Simulation summary

Compound  Space group  System  Functional  V/N [Å^3/atom]  expt.
Bi₃Se₄  R-3m  -3% biaxial strain in the (0001) plane  r2SCAN+D3(BJ)  28.7  unstrained Bi3Se4 (R-3m): volume 29.67 Å³/atom (diffraction)
AlScTiZn  I-4m2  -  r²SCAN  17.3  -
GeTaW  P4/nmm  -  r2SCAN+SOC  16.4  -
Ga2AlP3  Cm  -  PET-OMAD-S (machine-learned potential)  20.2  -
NbSiTc  P-62m  -  r²SCAN  14.8  -
In₅Lu₆MnO₁₈  Cm  -  r2SCANh  13.2  -
GeNaNbO₅  Cc  -  r2SCAN+rVV10  12.7  GeNaNbO5 (P21/c): volume 12.87 Å³/atom (diffraction)
CoPd₃  P6₃/mmc  -  PET-OMat-S (machine-learned potential)  14.4  -